Simulation summary

compound & symmetry & system & observed & functional & volume [Å³/atom] \\
\hline
K2NbBr2Cl4 & C2/m & - & - & r2SCAN+rVV10 & 28 \\
Al2Nb & P2/m & - & - & PBEsol & 16 \\
Zr3Mo2 & R-3m & - & - & SevenNet-0 (machine-learned potential) & 20 \\
AlZn2MgBa & I-4m2 & - & - & r2SCAN & 24 \\
Co2B & Immm & no spin & Co2B (I4/mcm): volume = 8.85 Å³/atom (diffraction) & r2SCAN & 9 \\
GaPdY & P-62m & - & - & CHGNet 0.3.0 (machine-learned potential) & 20 \\
MgSc2YC & P4/mmm & - & - & r2SCAN & 21 \\
AlHg3La & I4mm & -1% biaxial strain in the (001) plane & - & SevenNet-l3i5 (machine-learned potential) & 25 \\
VNb8 & I4/mmm & - & - & r2SCAN & 18 \\
GaFe3O6 & Ima2 & - & - & r2SCAN+U & 11 \\
Cu3LaLi4F12 & Im-3 & - & - & r2SCAN & 10 \\
InCu2BS4 & I-42m & - & - & r2SCAN & 17 \\
Zn9Cu2Y & I41/amd & - & - & PBEsol & 14 \\
TiTaSi & P-62m & - & - & r2SCAN & 16 \\
Cu2Ge3O8 & C2/m & - & - & r2SCAN+U & 10 \\
CuAg2O & C2/m & - & - & r2SCAN & 14 \\
ZnCd5S2Se4 & P31m & - & - & PBEsol & 26 \\
GeSiC & Imm2 & - & - & optB88-vdW & 15 \\
C15H15N3O5Zn & P-1 & - & - & r2SCAN+rVV10 & 9 \\
MgTe & Fm-3m & at 0.5 GPa & MgTe (P63mc) at ambient pressure: volume = 33.00 Å³/atom (diffraction) & GAM & 27 \\
PdTiSi & P63mc & - & - & PBEsol & 15 \\
LiAlH2 & Cmcm & - & - & WC & 13 \\
LaBaS2Cl & P4/nmm & - & - & PBEsol & 28 \\
Zn4CsSb3O12 & R3 & - & - & r2SCAN & 13 \\